Values from experiment

Nd3Te4 (I-43d, Z = 4, diffraction) by measurement -> conventional cell volume 838.6 Å³
NaMnP2H10NO10 (Cc, 100 atoms per cell, diffraction) by measurement -> conventional cell volume 902.4 Å³
NbB2 (C32, P6/mmm, Z = 1) by measurement -> conventional cell volume 27.55 Å³
PrVO3 (Pm-3m, Z = 1, diffraction) by measurement -> conventional cell volume 58.86 Å³